First-principles data

bismuth oxyselenide (Bi2O2Se) (space group I4/mmm) (at 10 GPa) was studied in r2SCAN, where its S(298.15 K) equals 153.10 J/(mol K). Experiment gives Bi2O2Se (I4/mmm) a standard entropy of 180 J/(mol K) (at 298 K, from decomposition pressures).
Zr2Zn2InAl (space group P-6m2) was studied in r2SCAN, where its energy above the convex hull equals 34 meV/atom, its cohesive energy per atom equals 3.81 eV atom⁻¹, its DOS(E_F) equals 0.34 per eV per atom, its Sommerfeld constant without mass enhancement equals 4.80 mJ/(mol K²) and its calculated density equals 6.82 g/cc.
BaYMn4P4 (space group P4/mmm) (at 3 GPa) was studied in PBEsol+DMFT, where its electronic specific heat coefficient equals 86.55 mJ/(mol K²).
Within r2SCAN, Zr2Co2Ni (space group Immm) is found to have an energy above the convex hull of 126 meV/atom, a cohesive energy per atom of 5.31 eV atom⁻¹, a DOS(E_F) of 0.93 per eV per atom, a Sommerfeld constant without mass enhancement of 10.95 mJ/(mol K²) and a calculated density of 7.90 g/cc.
ZrRuRhGa (space group F-43m) was studied in PBEsol+DMFT, where its electronic specific heat coefficient equals 0.872 mJ/(mol K²).
Y2CuZn (space group Fm-3m) was studied in r2SCAN, where its energy above the convex hull equals 23 meV/atom, its cohesive energy per atom equals 3.69 eV atom⁻¹, its DOS(E_F) equals 0.72 per eV per atom, its Sommerfeld constant without mass enhancement equals 6.80 mJ/(mol K²) and its calculated density equals 5.86 g/cc.
SrAu5Al2As (space group Pmmn) was studied in PET-MAD, harmonic, at constant volume, on a structure that the potential relaxed and DFT didn't, where its MLIP harmonic C_V(298 K) equals 216.0 J/(mol K).
HfTa5C4 (space group C2/m) was studied in r2SCAN, where its energy above the convex hull equals 107 meV/atom, its cohesive energy per atom equals 8.34 eV atom⁻¹, its DOS(E_F) equals 0.27 per eV per atom, its Sommerfeld constant without mass enhancement equals 6.4 mJ/(mol K²), its calculated density equals 14.31 g/cc and its formation energy with SOC equals -0.692 eV atom⁻¹.